{"formula": "monoclinic cadmium metatantalate", "sg": "C2/m, No. 12", "xc": "DFT-HSE06", "calculated band gap [eV]": 5.45}
{"formula": "tetragonal Y2Ni3ZnGe4", "sg": "P-4m2, No. 115", "xc": "DFT-PBEsol", "calculated band gap [eV]": 0.00}
{"formula": "monoclinic potassium fluoroselenite", "sg": "P21/m, No. 11", "case": "[100] axis strained uniaxially by +0.8%", "xc": "evGW0@r2SCAN", "calculated band gap [eV]": 7.54}
{"formula": "rhombohedral CdAlSbTe", "sg": "R3m, No. 160", "case": "in the ZnAlSbTe lattice", "xc": "TPSSh", "calculated band gap [eV]": 2.12}
{"formula": "rock-salt NaCl", "case": "at the r2SCAN geometry", "xc": "r2SCAN with spin-orbit coupling", "calculated band gap [eV]": 5.93, "experimental value": "band gap = 8.6 eV (NaCl structure)"}
{"formula": "monoclinic BeHg4Te5", "sg": "Cm, No. 8", "case": "(0 1 0) surface plane, slab thickness = 4.5 Å", "xc": "DFT-r2SCAN", "calculated band gap [eV]": 1.74}
{"formula": "triclinic C8H8ClNO6", "sg": "P-1, No. 2", "xc": "DFT-HSE06", "calculated band gap [eV]": 3.55}
{"formula": "L12 NiPt3", "xc": "HSE12s", "calculated band gap [eV]": 0.00}
{"formula": "cubic ordered GaAs0.75P0.25", "sg": "P-43m, No. 215", "xc": "DFT-HSE06", "calculated band gap [eV]": 1.61, "experimental value": "GaAs0.75P0.25 (alloy, F-43m): band gap = 1.72 eV (film, photoluminescence)"}
{"formula": "monoclinic YFeF5", "sg": "C2/c, No. 15", "xc": "r2SCAN+U", "calculated band gap [eV]": 3.64}
{"formula": "Cs5AuO2S", "sg": "P4/mmm", "xc": "DFT-HSE06", "calculated band gap [eV]": 2.33}
{"formula": "cubic Sc6Cu16Al7", "sg": "Fm-3m, No. 225", "xc": "DFT-r2SCAN", "calculated band gap [eV]": 0.00}
{"formula": "La3Au2Si4", "sg": "C2/m", "xc": "BEEF-vdW", "calculated band gap [eV]": 0.00}
{"formula": "monoclinic dibismuth tetroxide", "sg": "C2/c, No. 15", "case": "[100] axis strained uniaxially by -0.8%", "xc": "DFT-HSE06", "remark": "doubtful: this method may have relaxed the cell to another structure than the given one", "calculated band gap [eV]": 2.56, "experimental value": "unstrained BiO2 (C2/c): optical gap = 2.0 eV (at an unstated temperature)"}
{"formula": "CuPt-type In0.5Al0.5P", "case": "3 GPa", "xc": "WC", "calculated band gap [eV]": 1.20, "experimental value": "In0.5Al0.5P (zincblende random alloy, F-43m): smallest direct gap = 2.6 eV (film, low-temperature optical absorption)"}
{"formula": "rhombohedral Pb3HgS2Se2", "sg": "R3m, No. 160", "xc": "DFT-HSE06", "calculated band gap [eV]": 1.24}